Simulation summary

Compound & Symmetry & Case & Method & Volume per atom [A^3/atom] & expt. \\
\hline
zinc-blende ZnS & F-43m & - & PBEsol+D3 & 19.1 & volume 20.51 Å³/atom (diffraction) \\
Ga$_{2}$I$_{6}$Zr & P-31m & - & rev-vdW-DF2 & 38.8 & - \\
zircon-type ZrSiO$_{4}$ & - & - & DFT-PBE & 11.2 & volume 10.93 Å³/atom (diffraction) \\
TiN2 & I4/mcm & - & DFT (r2SCAN) & 8.2 & - \\
Ag$_{3}$Cu$_{3}$Sn$_{2}$ & P-6m2 & - & DFT-PBEsol & 16.1 & - \\
NbOBr$_{2}$ (niobium oxide dibromide) & C2 & - & rev-vdW-DF2 & 23.0 & - \\
In$_{2}$LiY & Fm-3m & - & DFT (r2SCAN) & 23.6 & - \\
Cu$_{8}$Li$_{6}$Zn$_{15}$ & R-3m & - & DFT (r2SCAN) & 12.7 & - \\
GeHTiZr & I4/mmm & - & DFT (r2SCAN) & 13.9 & - \\
rutile ruthenium dioxide & - & -1% uniaxial strain parallel to [001] & DFT (LDA) & 10.0 & unstrained RuO2 (P42/mnm): volume 10.46 Å³/atom (diffraction) \\
CaHfNa$_{2}$O$_{4}$ & Cm & - & DFT (r2SCAN) & 12.7 & - \\
HgTaF7 & Cmcm & - & DFT (r2SCAN) & 18.0 & - \\
Cd$_{2}$HgS$_{3}$ & I-4m2 & - & PBEsol+D3 & 24.0 & - \\
As$_{4}$Be$_{5}$Na$_{2}$ & Imm2 & - & DFT-PBE & 16.6 & - \\
Ba$_{2}$GdTaO$_{6}$ (barium gadolinium tantalate) & I4/m & - & DFT-PBE & 15.6 & - \\
BrF (bromine monofluoride) & P1 & - & r2SCAN+rVV10 & 21.5 & - \\
NaPdPtZn$_{3}$ & P6/mmm & - & DFT (r2SCAN) & 17.1 & - \\
double perovskite lanthanum magnesium titanate & - & - & DFT (r2SCAN) & 12.2 & volume 12.10 Å³/atom (diffraction) \\
hexagonal Bi$_{2}$Ge$_{2}$Te$_{5}$ & P-3m1 & - & r2SCAN+D4 & 31.4 & - \\
ClCuI$_{2}$ & Cm & - & r2SCAN+rVV10 & 30.5 & - \\
cubic cadmium telluride & - & ε$_{biax}$ = -0.5% in the (110) plane & DFT-PBEsol & 34.2 & unstrained CdTe (F-43m): volume 34.01 Å³/atom (diffraction) \\
Pb$_{2}$SSeSn$_{2}$Te$_{2}$ & P4/mmm & superlattice period 1 + 1 & PET-MAD-S 1.6 (machine-learned potential) & 30.8 & - \\
Gd(OH)$_{3}$·H$_{2}$O & Pmn2$_{1}$ & - & r2SCAN+rVV10 & 8.0 & - \\
IrLiSn$_{4}$ & I422 & - & DFT-PBE & 20.8 & IrLiSn4 (I4/mcm): volume 20.21 Å³/atom (diffraction) \\